Compound & Space group & Case & observed & Method & Result \\
\hline
Cs$_{2}$Pa(BO$_{3}$)$_{2}$ & R-3m, no. 166 & - & - & HSE06 & computed bandgap energy 2.91 eV \\
ScPtIn$_{2}$ & Cmcm, no. 63 & - & - & r2SCAN & product of resistivity and electron mean free path along the least favourable axis 21.9 ×10⁻¹⁶ Ω m² \\
YbRu$_{2}$Al$_{10}$ & Cmcm, no. 63 & - & - & r2SCAN & minimum ruthenium–aluminum bond distance d$_{min}$ 2.55 Å; first-neighbor distance r(Al–Al) 2.61 Å; minimum ytterbium–aluminum bond distance d$_{min}$ 3.15 Å \\
Nb$_{2}$FePtSn$_{2}$ & I-42d, no. 122 & -3% biaxial strain parallel to (100) & - & HSE06 & lowest Γ-point phonon frequency excluding acoustic modes (imaginary reported as negative) 101.5 cm⁻¹ \\
divanadium carbide & P-3m1, no. 164 & - & V2C (Pbcn): volume 10.99 Å³/atom (diffraction) & OFR2 & cell volume per atom 10.7 A^3/atom \\
Si0.25Ge0.75/Si0.90625Sn0.09375 on Si0.25Ge0.75(001) & - & - & - & HSE06 + SOC & CBM of the second layer relative to the first layer -0.503 eV; computed E$_{g}$(first layer) 0.925 eV \\
Cd4SeS3 & Pmn21 & - & - & r2SCAN and r2SCAN+rVV10 & highest LO frequency of the IR-active modes 299 cm⁻¹ \\
C$_{11}$H$_{14}$N$_{4}$O$_{5}$ & P-1, no. 2 & - & - & r2SCAN+rVV10 & m$_{e}$* 8.10 m_0 \\